DFT results

Calculations on Rb3NbS4 (Pnma) with r²SCAN+rVV10 and r²SCAN yield a Frohlich constant for electrons of 6.78, a Fröhlich α (holes) of 6.45 and an effective longitudinal optical phonon frequency of 18 meV. Calculations on Sc2Pd4Au3 (C2/m) with r²SCAN yield a reflectance dip wavelength of 670 nm and a dip reflectivity R_dip of 48 %. Calculations on rhombohedral ZrTaFeAl₃ (R3m) with PET-OMat-S (machine-learned potential) yield an elastic stiffness c44 of 87.80 GPa, a Hill-averaged Poisson ratio of 0.257, a longitudinal wave velocity of the polycrystalline aggregate of 5.777 km s⁻¹, a shear sound speed (polycrystalline) of 3.303 km s⁻¹ and a Debye temperature derived from elastic moduli of 434.6 K. Calculations on a (111) slab of cubic YPd₂In (Fm3̄m) (half a plane of In termination above Pd) with r²SCAN yield a direction-averaged surface stress (tensile positive) of 0.6 N/m. Calculations on monoclinic Ca₂ZrTaN₄ (P2/m) with r²SCAN yield an EFG Vzz (Zr) of 2.74 ×10²¹ V/m², a zirconium electric field gradient (EFG) asymmetry parameter of 0.01, a magnitude of e²qQ/h at the Zr site of 11.7 MHz, a highest ν_NQR(Zr) of 3.50 MHz, an EFG Vzz (Ta) of -8.32 ×10²¹ V/m² and a tantalum electric field gradient (EFG) asymmetry parameter of 0.05. With r²SCAN, we obtain for tetragonal KTl(SH)₂ (I4/m) a cell volume per atom of 21.2 A^3/atom. Calculations on tetragonal Ta₃W₂Mo (P4/mmm) with PBEsol yield a frequency of the lowest Γ-point optical mode (negative values denote imaginary frequencies) of 69.41 cm⁻¹. Calculations on tetragonal Hf₂OsH₂ (I4/mmm) with r²SCAN yield a (ρλ)_max (worst transport axis) of 38.1 ×10⁻¹⁶ Ω m². Calculations on orthorhombic arsenic(III) fluoride (AsF₃) (Ama2) with HSEsol yield a calculated direct band gap of 7.032 eV and a median energy of optical transitions of 10.98 eV. With r²SCAN, we obtain for tetragonal U₂RuGa₈ (P4/mmm) an unsigned on-site spin magnetic moment (U, w/ SOC) of 2.05 μB and an unsigned on-site spin magnetic moment (Ru, w/ SOC) of 0.19 μB. Calculations on LiHClBr (Cm) with r²SCAN yield a ⟨ε∞⟩ of 2.515 and a direction-averaged n(0) of 1.586. Calculations on Pd6AgAu (P4/mmm) with r²SCAN + SOC yield a local orbital moment on Au for spin quantisation along the c axis of 0.009 μB and an Au orbital moment for magnetization along the a axis of 0.007 μB. Calculations on rhombohedral YScPTe (R3m) with r²SCAN yield a K0 of 80 GPa. Calculations on monoclinic Ca₂Bi₂O₂Se₃ (C2/m) with r²SCAN yield a formation energy relative to the convex hull of 17 meV/atom, a cohesive energy (E_coh) of 4.10 eV per atom, a crystal density of 6.13 g/cm3 and a formation energy with SOC of -1.582 eV per atom. Calculations on a neutral Cs interstitial in CsScHgF6 (P312) (27-atom cell, from the pure elements) with LDA (remark: doubtful: it includes the strain energy of another functional's geometry) yield a ΔEf of -2.32 eV. With r²SCAN+rVV10, we obtain for bismuthinite (bismuth trisulfide) (Pnma) an a-axis electron effective mass of 0.33 m_e, a conduction-band effective mass along b of 0.46 m_e and a me*[001] of 1.4 m_e. As measured, it has an electron mass of 0.76 m_e (polycrystal, 3.4e+19 carriers per cm³, 295 K).